Calculated properties

Compound  Space group  Case  Theory  Result  expt.
ZnCr2Se4  P63mc, No. 186  double counting: following, kelvin: 600  PBEsol+DMFT at 600 K, paramagnetic  calculated energy gap of the paramagnetic state from dynamical mean-field theory 0.9 eV; largest screened local moment along one axis from paramagnetic DMFT 3.3 Bohr magnetons; maximum instantaneous local moment along a single axis (DMFT) 3.45 Bohr magnetons  ZnCr2Se4 (spinel, Fd-3m): optical gap 1.28 eV (optical measurement)
WB2Se3S  P3m1  -  PBEsol, with HSE06's band energies  momentum scattering time of holes 110 fs; hole mobility μh along the most favorable axis, calculated with full matrix elements 310 cm²/(V s); density of states effective mass m*d of holes from HSE06 bands 0.67 mₑ; hole mobility μh along the tetragonal, trigonal or hexagonal c axis 280 cm²/(V s); magnitude of the Seebeck coefficient at a hole concentration of 10¹⁸ cm⁻³ in that model 400 μV K⁻¹; p-type weighted mobility μp(md*/m0)^(3/2) 160 cm²/(V s)  -
RbMn4P3  P4/mmm, No. 123  -  r²SCAN+rVV10  density ρ 4.11 g/cc; energy of cohesion 3.80 eV/atom  -
CaPt3B2  P6/mmm, No. 191  -  r²SCAN, from the optical spectrum  plasma frequency of the conduction electrons 5.51 eV  -
Mn2Co13Be3Si2  I4/mmm, No. 139  -  r²SCAN  largest site-resolved magnetic moment 3.06 Bohr magnetons; spontaneous magnetization 1.40 T; absolute spin polarisation at the Fermi level 31 %; energy of the lowest non-ferromagnetic order relative to the ferromagnetic state 82 meV per magnetic atom  -
NbIr3  Pm-3m, No. 221  on the lattice of HfIr3  GGA-PBEsol  lowest zone-center optical phonon frequency (negative if imaginary) 128.1 cm^-1; electron-phonon mass enhancement parameter λ 0.237; electron mean free path (EMFP) at 300 K 16.78 nm  -
cubic GaAs  -  -1.2% biaxial strain in the (001) plane  GGA-PBEsol  mean atomic volume 22.4 Å3/atom  unstrained GaAs (F-43m): volume 22.59 Å³/atom (diffraction)
K2PdAs2  Cmcm, No. 63  temperature: 300  Boltzmann equation in PET-OMAD, on a structure that the potential relaxed and DFT didn't  coherence fraction κC/κL at 300 K (MLIP, BTE) 20 %; relative weight of the four-phonon channel in the scattering of phonons that carry heat, from MLIP-based Boltzmann transport at 300 K 17 %; phonon mean free path at which the normalized cumulative κL reaches 0.5 (BTE with an MLFF, T = 300 K) 9.5 nm  -
Ruddlesden–Popper Li2SrNb2O7  Cmcm, No. 63  -  HSE  mean atomic volume 11.7 Å3/atom  volume 11.74 Å³/atom (diffraction)
ordered In0.5Ga0.5P  P4/mmm, No. 123  -  GGA-PBEsol  formation energy from the elements 0.01 eV/atom  -
SrCr2O3  Cmmm  -  r²SCAN+rVV10  density ρ 4.98 g/cc; ΔE vs. competing phases 115 meV/atom; energy of cohesion 5.34 eV/atom  -
Fe2RhP  I-4  -  r²SCAN  total magnetic moment per atom 1.42 μB/atom  -
Ta2PdS6  C2/m, No. 12  two-dimensional crystal, 2 layers  PBE+D3(BJ)  cleavage energy 0.54 J/m^2  -
K3Fe2Cl9  C2, No. 5  -  r²SCAN+U+rVV10  formation energy from the elements -1.60 eV/atom  -
fluorite-type BaF2  -  at 5 GPa  LAK  calculated Eg 7.24 eV  BaF2 (cubic fluorite, Fm-3m) at ambient pressure: band gap 11.0 eV
TlAlMo2O8  P-3m1  -  r²SCAN  mean atomic volume 16.5 Å3/atom  -